Computed values

first-order quasi-harmonic phonons in HSE06 (with r²SCAN's k-mesh correction) gives BaY₄Ge₃Si₂O₁₇ (space group P1̄, #2) a Reuss bound on the bulk modulus at 300 K calculated with the HSE06 hybrid functional of 102.7 GPa, a mean linear thermal expansion coefficient from 300 to 1000 K calculated with HSE06 of 4.9 ppm/K, an αL (directional avg., 300 K, HSE06) of 3.7 ppm/K, an average Grüneisen parameter at 300 K (HSE06) of 0.54, a Cp(300 K) from HSE06 of 491 J/(mol K) and a (∂P/∂T)_V at 300 K (HSE06) of 1.15 MPa/K. first-order quasi-harmonic phonons in HSE06 (with r²SCAN's k-mesh correction) predicts that Dy3GaS6 (space group Cmc21) has a Reuss bound on the bulk modulus at 300 K calculated with the HSE06 hybrid functional of 66.2 GPa, a mean linear thermal expansion coefficient from 300 to 1000 K calculated with HSE06 of 11.1 ppm/K, an αL (directional avg., 300 K, HSE06) of 10.5 ppm/K, an average Grüneisen parameter at 300 K (HSE06) of 1.29, a Cp(300 K) from HSE06 of 231 J/(mol K) and a (∂P/∂T)_V at 300 K (HSE06) of 2.14 MPa/K. first-order quasi-harmonic phonons in HSE06 (with r²SCAN's k-mesh correction) gives alpha-silver gallium oxide (AgGaO2) (space group R3̄m, #166) a Reuss bound on the bulk modulus at 300 K calculated with the HSE06 hybrid functional of 145.3 GPa, a mean linear thermal expansion coefficient from 300 to 1000 K calculated with HSE06 of 9.7 ppm/K, an αL (directional avg., 300 K, HSE06) of 8.2 ppm/K, an average Grüneisen parameter at 300 K (HSE06) of 1.34, a Cp(300 K) from HSE06 of 80.4 J/(mol K) and a (∂P/∂T)_V at 300 K (HSE06) of 3.65 MPa/K. In the lab, it shows a bulk modulus of 169 GPa (3-layer polytype, powder, synchrotron XRD to 9.7 GPa). first-order quasi-harmonic phonons in HSE06 (with r²SCAN's k-mesh correction) predicts that AlSb (space group F-43m) has a Reuss bound on the bulk modulus at 300 K calculated with the HSE06 hybrid functional of 55.2 GPa, a mean linear thermal expansion coefficient from 300 to 1000 K calculated with HSE06 of 4.9 ppm/K, an αL (directional avg., 300 K, HSE06) of 4.2 ppm/K, an average Grüneisen parameter at 300 K (HSE06) of 0.55, a Cp(300 K) from HSE06 of 45.4 J/(mol K) and a (∂P/∂T)_V at 300 K (HSE06) of 0.71 MPa/K. Measurements on it find a bulk modulus of 58 GPa (zincblende), a linear thermal expansion coefficient of 4.2 10⁻⁶/K (sphalerite, 300 K), a Grüneisen parameter of 0.6 (high-temperature value, thermal expansion) and a heat capacity of 46.4 J/(mol K) (zincblende, 298.15 K). first-order quasi-harmonic phonons in HSE06 (with r²SCAN's k-mesh correction) predicts that ordered InAs₀.₅P₀.₅ (space group P4̄m2, #115) has a Reuss bound on the bulk modulus at 300 K calculated with the HSE06 hybrid functional of 62.0 GPa, an αL (directional avg., 300 K, HSE06) of 5.1 ppm/K, an average Grüneisen parameter at 300 K (HSE06) of 0.67, a Cp(300 K) from HSE06 of 46.4 J/(mol K), a (∂P/∂T)_V at 300 K (HSE06) of 0.96 MPa/K and a vibrationally corrected HSE06 volume V at T = 300 K of 27.21 Å³/atom. first-order quasi-harmonic phonons in HSE06 (with r²SCAN's k-mesh correction) predicts that Mg₄P₆N₁₂Te (space group R3m, #160) has a Reuss bound on the bulk modulus at 300 K calculated with the HSE06 hybrid functional of 134.3 GPa, a mean linear thermal expansion coefficient from 300 to 1000 K calculated with HSE06 of 4.0 ppm/K, an αL (directional avg., 300 K, HSE06) of 2.4 ppm/K, an average Grüneisen parameter at 300 K (HSE06) of 0.53, a Cp(300 K) from HSE06 of 340 J/(mol K) and a (∂P/∂T)_V at 300 K (HSE06) of 0.99 MPa/K. first-order quasi-harmonic phonons in HSE06 (with r²SCAN's k-mesh correction) predicts that spinel ZnSc₂O₄ has a Reuss bound on the bulk modulus at 300 K calculated with the HSE06 hybrid functional of 157.4 GPa, a mean linear thermal expansion coefficient from 300 to 1000 K calculated with HSE06 of 8.7 ppm/K, an αL (directional avg., 300 K, HSE06) of 7.3 ppm/K, an average Grüneisen parameter at 300 K (HSE06) of 1.30, a Cp(300 K) from HSE06 of 135.8 J/(mol K) and a (∂P/∂T)_V at 300 K (HSE06) of 3.47 MPa/K. first-order quasi-harmonic phonons in HSE06 (with r²SCAN's k-mesh correction) predicts that tribarium silicate (Ba3SiO5) (space group I4/mcm, #140) has a Reuss bound on the bulk modulus at 300 K calculated with the HSE06 hybrid functional of 72.9 GPa, an αL (directional avg., 300 K, HSE06) of 23.0 ppm/K, an average Grüneisen parameter at 300 K (HSE06) of 2.70, a Cp(300 K) from HSE06 of 190.8 J/(mol K), a (∂P/∂T)_V at 300 K (HSE06) of 5.38 MPa/K and a vibrationally corrected HSE06 volume V at T = 300 K of 17.05 Å³/atom. In the lab, it shows a volume of 16.62 Å³/atom (diffraction). first-order quasi-harmonic phonons in HSE06 (with r²SCAN's k-mesh correction) predicts that CdAlSbTe (space group R3m, #160) has a Reuss bound on the bulk modulus at 300 K calculated with the HSE06 hybrid functional of 46.0 GPa, a mean linear thermal expansion coefficient from 300 to 1000 K calculated with HSE06 of 5.9 ppm/K, an αL (directional avg., 300 K, HSE06) of 5.5 ppm/K, an average Grüneisen parameter at 300 K (HSE06) of 0.62, a Cp(300 K) from HSE06 of 94.8 J/(mol K) and a (∂P/∂T)_V at 300 K (HSE06) of 0.76 MPa/K. first-order quasi-harmonic phonons in HSE06 (with r²SCAN's k-mesh correction) predicts that ordered Ga₀.₂₅Al₀.₇₅As (space group P4̄3m, #215) has a Reuss bound on the bulk modulus at 300 K calculated with the HSE06 hybrid functional of 73.3 GPa, an αL (directional avg., 300 K, HSE06) of 4.6 ppm/K, an average Grüneisen parameter at 300 K (HSE06) of 0.64, a Cp(300 K) from HSE06 of 44.6 J/(mol K), a (∂P/∂T)_V at 300 K (HSE06) of 1.02 MPa/K and a vibrationally corrected HSE06 volume V at T = 300 K of 23.04 Å³/atom. first-order quasi-harmonic phonons in HSE06 (with r²SCAN's k-mesh correction) gives CaLu₂O₄ (space group Pnma, #62) a Reuss bound on the bulk modulus at 300 K calculated with the HSE06 hybrid functional of 120.0 GPa, a mean linear thermal expansion coefficient from 300 to 1000 K calculated with HSE06 of 12.68 ppm/K, an αL (directional avg., 300 K, HSE06) of 11.5 ppm/K, an average Grüneisen parameter at 300 K (HSE06) of 1.63, a Cp(300 K) from HSE06 of 147.7 J/(mol K) and a (∂P/∂T)_V at 300 K (HSE06) of 4.19 MPa/K. first-order quasi-harmonic phonons in HSE06 (with r²SCAN's k-mesh correction) gives ordered In₀.₅Al₀.₅Sb (space group P4̄m2, #115) a Reuss bound on the bulk modulus at 300 K calculated with the HSE06 hybrid functional of 48.9 GPa, a mean linear thermal expansion coefficient from 300 to 1000 K calculated with HSE06 of 5.6 ppm/K, an αL (directional avg., 300 K, HSE06) of 5.1 ppm/K, an average Grüneisen parameter at 300 K (HSE06) of 0.63, a Cp(300 K) from HSE06 of 47.0 J/(mol K) and a (∂P/∂T)_V at 300 K (HSE06) of 0.76 MPa/K. first-order quasi-harmonic phonons in HSE06 (with r²SCAN's k-mesh correction) predicts that calcium fluoride (CaF2) (space group Fm3̄m, #225) has a Reuss bound on the bulk modulus at 300 K calculated with the HSE06 hybrid functional of 76.4 GPa, an αL (directional avg., 300 K, HSE06) of 20.7 ppm/K, an average Grüneisen parameter at 300 K (HSE06) of 1.87, a Cp(300 K) from HSE06 of 68.4 J/(mol K), a (∂P/∂T)_V at 300 K (HSE06) of 4.97 MPa/K and a vibrationally corrected HSE06 volume V at T = 300 K of 13.94 Å³/atom. Experimentally, it has a bulk modulus of 86.3 GPa (fluorite, 298 K, adiabatic, from single-crystal constants), a linear thermal expansion coefficient of 19 10⁻⁶/K (293 K), a Grüneisen parameter of 1.7 (fluorite), a heat capacity of 66.9 J/(mol K) (fluorite, single crystal, 296.5 K) and a volume of 13.59 Å³/atom (diffraction). first-order quasi-harmonic phonons in HSE06 (with r²SCAN's k-mesh correction) predicts that CuAu-ordered GaAs₀.₅P₀.₅ has a Reuss bound on the bulk modulus at 300 K calculated with the HSE06 hybrid functional of 77.6 GPa, an αL (directional avg., 300 K, HSE06) of 5.5 ppm/K, an average Grüneisen parameter at 300 K (HSE06) of 0.75, a Cp(300 K) from HSE06 of 45.2 J/(mol K), a (∂P/∂T)_V at 300 K (HSE06) of 1.29 MPa/K and a vibrationally corrected HSE06 volume V at T = 300 K of 21.76 Å³/atom. When GaAs0.5P0.5 (alloy, F-43m) is measured, the linear thermal expansion coefficient is 5.91 10⁻⁶/K (lattice constant measurements).